Calculated properties

AsCaS3 (P21/c) was studied in DFT-HSE06, where its computed band gap equals 3.19 eV.
Within HSEsol, hexagonal trilithium phosphide (P63/mmc) (+1% biaxial strain in the (11-20) plane) is found to have a computed band gap of 1.24 eV.
Cl2SiY2 (P-3m1) was studied in r²SCAN+rVV10, where its computed band gap equals 0.07 eV.
TiInN2 (P4/mmm) (1 + 1 superlattice) was studied in MS2, where its computed band gap equals 0.00 eV.
Au2CaO4 (I41/a) was studied in DFT-HSE06, where its computed band gap equals 3.35 eV.
Within HSE06+D3, Ag2Se3Ti (Cmm2) is found to have a computed band gap of 0.00 eV.
In experiments on Mg0.5Zn0.5O (alloy), the band gap is 4.5 eV (film). Within DFT-PBE, ordered Mg0.5Zn0.5O (P-4m2) (+1.5% biaxial strain in the (001) plane, other dimensions held) is found to have a computed band gap of 1.81 eV.
BaF6Zn2 (P-31m) was studied in DFT-HSE06, where its computed band gap equals 7.12 eV.
Measurements on GeTe (R3m) find a band gap of 0.6 eV (distorted rock salt). Within DFT-PBEsol, α-germanium(II) telluride is found to have a computed band gap of 0.35 eV.
Experiment gives CaSe (Fm-3m) a band gap of 3.85 eV (NaCl type, single crystal, 2 K, indirect, X conduction band to Γ valence band). rock-salt calcium monoselenide was studied in r²SCAN+rVV10, where its computed band gap equals 2.45 eV.
Within PBE+D3(BJ), CuAu-ordered Ga0.5Al0.5N is found to have a computed band gap of 2.89 eV.
Measurements on C (Fd-3m) find a band gap of 5.5 eV (diamond, 298 K). C (Fd-3m) was studied in DFT-r2SCAN, where its computed band gap equals 4.33 eV.